With GGA-PBEsol, we obtain for cubic strontium difluoride [Fm-3m] (at 20 GPa) a volume of 13 Å³/atom. Measurements on SrF2 (Fm-3m) at ambient pressure find a volume of 15.54 Å³/atom (diffraction).

Calculations on ZnBeS2 [P3m1] with GGA-PBEsol yield a lowest optical phonon at the zone centre (negative if imaginary) of 107.4 cm⁻¹, a mean electronic relative permittivity of 5.693, a mean linear thermal expansion coefficient at 300 K of 6.569 10⁻⁶/K, a thermal expansion coefficient across the c axis at 300 K of 7.388 10⁻⁶/K, a thermal expansion coefficient along the c axis at 300 K of 4.932 10⁻⁶/K and a mean Grüneisen parameter at 300 K of 0.819.